| Compound | Symmetry | Case | Method | Remark | Result | experimental value |
|---|---|---|---|---|---|---|
| threefold-coordinated oxygen vacancy adjacent to two Sc atoms in 4 nm HfO2 on 4.2 nm SiO2 | - | - | r2SCAN (Freysoldt) | - | binding energy 1.63 eV; memory window 2.71 V; log10 of the retention time in s 9.73; log10 of the erase time in s -2.68 | - |
| B2Co3Ni | Fmm2 | - | r2SCAN meta-GGA | - | shear modulus 133.5 GPa; Young's modulus 343 GPa | - |
| Al | Fm-3m | at 12 GPa | PET-OMAD-S (machine-learned potential) | - | shear modulus (Hill average) 59.16 GPa; Young's modulus (Hill average) 153.1 GPa; elastic constant C11 187.0 GPa; elastic constant C12 92.55 GPa; elastic constant C44 68.79 GPa; Poisson's ratio (Hill average) 0.294 | Al (Fm-3m) at ambient pressure: Young's modulus 69 GPa (wire); Al (fcc, Fm-3m) at ambient pressure: shear modulus 26 GPa, C11 108 GPa (single crystal, 298 K), C12 60.7 GPa (single crystal), C44 28 GPa, Poisson's ratio 0.33 |
| 3C-CSi | F-43m | +0.8% uniaxial deformation along [110] | WC | doubtful: differences from other cells or methods may come from unequal k-meshes, smearings or other settings | mean electron effective mass 0.30 m_e | unstrained CSi (zincblende, F-43m): electron mass 0.31 m_e |
| BiCl3 | Immm | - | r2SCAN+D4 | - | net magnetic moment 0.00 μB/atom | - |
| normal spinel Al2MgO4 | - | - | DFT (PBEsol) | - | hole mass (harmonic mean over directions) 2.615 m_e | - |
| MoSiW | F-43m | - | DFT (PBEsol) | without LO-TO splitting | highest zone-center phonon frequency 270 cm-1 | - |
| LiMn4GaAs4 | I-42m | - | r2SCAN meta-GGA | - | density 4.77 g/cm³; cohesive energy 3.32 eV/atom | - |
| VTe4I | P-1 | - | r2SCAN+D4 | - | net magnetic moment 0.00 μB/atom | - |
| ZnO | F-43m | +1% biaxial strain in the (001) plane | r2SCAN meta-GGA | - | volume 11.9 Å³/atom | unstrained ZnO (P63mc): volume 11.90 Å³/atom (298 K, diffraction) |
| α-Zr | P6_3/mmc | +2.4% uniaxial deformation along [11-20] | DFT (PBE) | - | theoretical band gap 0.00 eV | unstrained Zr (hexagonal, P63/mmc): band gap 0 eV (a metal, no gap) |
| Ba7O21Sn6Ti | R-3 | - | HSE06 hybrid DFT | - | theoretical band gap 3.40 eV | - |
| InNi2Tb | Fm-3m | - | r2SCAN meta-GGA | - | formation energy -0.37 eV/atom | - |
| ordered Al2Hf0.5Ti0.5O5 | Amm2 | +2.4% (001) biaxial strain, out-of-plane dimension fixed | r2SCAN meta-GGA | doubtful | mean electron effective mass 3.84 m_e | - |
| BiHgS4Sc | C2/m | - | r2SCAN meta-GGA | - | density 5.89 g/cm³; energy above competing phases 24 meV/atom; cohesive energy 3.65 eV/atom | - |
| La3Sb2Sc | P-4m2 | (001) surface | r2SCAN+rVV10 | - | surface energy 0.73 J/m2 | - |
| AuK3Te2 | R-3c | - | HSE06 hybrid DFT | - | theoretical band gap 2.97 eV | - |
| InKP2 | P2_1 | - | r2SCAN+rVV10 | - | net magnetic moment 0.00 μB/atom | - |
| AlBN2 | Cm | -0.5% biaxial strain in the (001) plane | HSE06@PBE | - | theoretical band gap 4.23 eV | - |
| In2Ga2PAs3 | R3m | (11-20) surface, 8.2 Å film | DFT-LDA | - | surface energy 0.64 J/m2 | - |
| CNbSi | P4/nmm | - | DFT (PBEsol) | - | lowest optical phonon at the zone centre (negative if imaginary) 128.1 cm⁻¹ | - |
| CsNaTe | P6_3/mmc | - | HSE06 hybrid DFT | - | theoretical band gap 2.67 eV | - |
| O4PbU | R-3m | - | BEEF-vdW | - | density 9.62 g/cm³ | - |
| C2HfSi | P3m1 | - | DFT (PBE) | - | lowest optical phonon at the zone centre (negative if imaginary) 164.3 cm⁻¹ | - |
| AlBP2 | P3m1 | +0.5% (11-20) biaxial strain | DFT (PBEsol) | - | lattice constant a 3.497 Å; lattice constant c 6.019 Å; density 2.608 g/cm³; mean distance to the nearest neighbour 2.084 Å; shortest distance from P to its first shell of neighbours 1.984 Å; longest distance from P to its first shell of neighbours 2.386 Å | - |
| ordered Sc0.5In0.5N | P3m1 | - | MS2 | - | mean electron effective mass 0.19 m_e | - |
| Al2AsO6Tl | P-3 | - | r2SCAN+rVV10 | - | density 5.85 g/cm³; cohesive energy 5.27 eV/atom | - |
| BiSbSe2Te | - | sheet, two layers, parallel, Se over Sb | DFT-LDA | doubtful: it includes the strain energy of another functional's geometry | binding energy of the two layers 0.218 J/m² | - |
| F3Hg2I | P3m1 | - | r2SCAN+D4 | - | net magnetic moment 0.00 μB/atom | - |
| LaRh2Si2 | I4/mmm | - | r2SCAN meta-GGA | - | volume 17.6 Å³/atom | - |
| NpOS | P4/nmm | - | r2SCAN meta-GGA | - | net magnetic moment 1.00 μB/atom | - |
| CaCd3 | P6_3/mmc | - | r2SCAN meta-GGA | - | formation energy -0.28 eV/atom | CaCd3 (phase not stated): formation enthalpy -30 kcal/mol (298 K) |